r2SCAN+rVV10 predicts that Sn2H2Cl4 (P21/c, no. 14) (biaxially strained by +2% in the (001) plane) has a cell length a of 7.684 Å, a b-axis lattice constant of 6.305 Å, a c-axis lattice parameter of 8.618 Å, a theoretical density of 3.171 g cm⁻³, a mean NN distance of 2.023 Å and a shortest Cl nearest-neighbour distance of 2.334 Å.
HSE06 hybrid DFT gives Ba3OS2 (P-3m1, no. 164) (uniaxial [1-100] strain of +2.4%) a cell length a of 4.367 Å, a c-axis lattice parameter of 10.62 Å, a theoretical density of 4.745 g cm⁻³, a mean NN distance of 2.992 Å, a shortest S nearest-neighbour distance of 3.143 Å and a maximum distance from S to its first-shell neighbors of 3.165 Å.
DFT (PBEsol) predicts that LiV3O8 (lithium trivanadate) (P21/m, no. 11) has a cell length a of 6.716 Å, a b-axis lattice constant of 3.547 Å, a c-axis lattice parameter of 11.689 Å and a ∠(a, c) of 104.62 °.
r2SCAN meta-GGA predicts that O at the C position in Ti2VCN2 (I4mm, no. 107) (1 out of 5) has a cell length a of 2.989 Å, a c-axis lattice parameter of 12.73 Å, an average nearest-neighbor distance at the 6-coordinate dopant site of 2.193 Å and a relative variation of the volume per atom of 1.034 %.
HSE06 hybrid DFT predicts that LaAuO3 (P21/m, no. 11) has a cell length a of 3.980 Å, a b-axis lattice constant of 6.586 Å, a c-axis lattice parameter of 6.182 Å, a theoretical density of 8.116 g cm⁻³, a mean NN distance of 2.071 Å and a ∠(a, c) of the conventional cell of 104.2 °.
r2SCAN meta-GGA predicts that ScTiNi (Pnma, no. 62) has a cell length a of 6.278 Å, a b-axis lattice constant of 4.333 Å and a c-axis lattice parameter of 7.380 Å.
vdW-DF3-opt2 predicts that hexagonal pentatitanium trisilicide has a cell length a of 7.434 Å and a c-axis lattice parameter of 5.092 Å. In experiments on Ti5Si3 (P63/mcm), a = 7.444 Å (hexagonal).
HSE06 hybrid DFT gives CuAgGa2S3Te (Cm) (remark: doubtful: two programs disagree under PBEsol) a cell length a of 7.643 Å and an average of the 3 shortest interatomic distances from the Ga site of 2.325 Å.
r2SCAN meta-GGA predicts that ScPdAgZn (Imm2, no. 44) has a cell length a of 4.533 Å, a b-axis lattice constant of 4.541 Å, a c-axis lattice parameter of 6.435 Å, a theoretical density of 8.139 g cm⁻³, a mean NN distance of 2.778 Å and an average distance between Pd and its 8 nearest neighbours of 2.781 Å.
HSE06 hybrid DFT predicts that BaSr2O3 (Immm) has a cell length a of 3.721 Å, a b-axis lattice constant of 5.293 Å, a c-axis lattice parameter of 11.24 Å, a theoretical density of 5.406 g cm⁻³ and a mean NN distance of 2.575 Å.
r2SCAN meta-GGA predicts that V4CrFe (P4/mmm, no. 123) (biaxially strained by -1% in the (001) plane) has a cell length a of 2.859 Å, a c-axis lattice parameter of 8.877 Å, a theoretical density of 7.131 g cm⁻³, a mean NN distance of 2.480 Å, a shortest Fe nearest-neighbour distance of 2.478 Å and a maximum distance from Fe to its first-shell neighbors of 2.478 Å.
revPBE+D3 gives δ-yttrium(II) hydride (Fm-3m, no. 225) a cell length a of 5.132 Å. Experimentally, it has a = 5.2 Å (fcc (beta phase, fluorite type), 300 K, quoted from earlier experiments).
DFT (PBE) predicts that Na2SrGeS4 (R3c, no. 161) has a cell length a of 23.900 Å and a c-axis lattice parameter of 7.017 Å. As measured, it has a = 23.543, c = 6.946 Å (296 K, diffraction).
r2SCAN meta-GGA predicts that L12 Fe3Ga (Pm-3m) has a cell length a of 3.642 Å, a theoretical density of 8.156 g cm⁻³, a mean NN distance of 2.575 Å and an average distance between Ga and its 12 nearest neighbours of 2.575 Å. Experiment gives it a = 3.679 Å (diffraction).
r2SCAN meta-GGA predicts that BaSbAsO6 (P312, no. 149) has a cell length a of 5.120 Å, a c-axis lattice parameter of 5.824 Å, a theoretical density of 5.400 g cm⁻³ and a mean NN distance of 1.962 Å.
r2SCAN meta-GGA gives SrPdP6 (C2/m, no. 12) a cell length a of 8.303 Å, a b-axis lattice constant of 8.049 Å, a c-axis lattice parameter of 6.168 Å, a theoretical density of 3.641 g cm⁻³, a mean NN distance of 2.353 Å and a ∠(a, c) of the conventional cell of 122.8 °.
r2SCAN meta-GGA gives AgBiF4 (I41/amd, no. 141) a cell length a of 5.708 Å, a c-axis lattice parameter of 11.15 Å, a theoretical density of 7.183 g cm⁻³ and a mean NN distance of 2.404 Å.
r2SCAN meta-GGA gives Sn at the Ga position in ordered In0.75Ga0.25Bi (P-43m, no. 215) (1 out of 4) a cell length a of 6.480 Å, an average nearest-neighbor distance at the 10-coordinate dopant site of 3.267 Å and a relative variation of the volume per atom of 1.067 %.
HSE06+D3 gives Ca10Ge16B6O51 (Pba2, no. 32) a cell length a of 15.009 Å, a b-axis lattice constant of 26.188 Å and a c-axis lattice parameter of 4.692 Å.
HSEsol gives Co2B (dicobalt boride) (I4/mcm, no. 140) a cell length a of 4.873 Å and a c-axis lattice parameter of 4.269 Å. In experiments on it, a = 5.016, c = 4.221 Å (C16 type).
HSE06 hybrid DFT predicts that GaAl2P3 (Cmc21) has a cell length a of 3.863 Å, a b-axis lattice constant of 20.06 Å, a c-axis lattice parameter of 6.346 Å, a theoretical density of 2.925 g cm⁻³, a mean NN distance of 2.366 Å and a closest atom–atom distance of 2.365 Å.
r2SCAN meta-GGA predicts that Sc3S4 (C2/m) (-2.25% biaxial strain in the (010) plane) has a cell length a of 11.95 Å, a b-axis lattice constant of 3.725 Å, a c-axis lattice parameter of 6.264 Å, a theoretical density of 3.195 g cm⁻³, a mean NN distance of 2.527 Å and a shortest Sc nearest-neighbour distance of 2.501 Å.
revTPSS gives Dy2S3 (dysprosium sesquisulfide) (Pnma, no. 62) a cell length a of 7.258 Å, a b-axis lattice constant of 3.871 Å and a c-axis lattice parameter of 15.125 Å. As measured, it has a = 10.624, b = 3.866, c = 10.444 Å (X-ray diffraction, on the paper's own axes).
r2SCAN meta-GGA predicts that MnPd6Al (P4/mmm, no. 123) has a cell length a of 3.897 Å and a c-axis lattice parameter of 7.720 Å.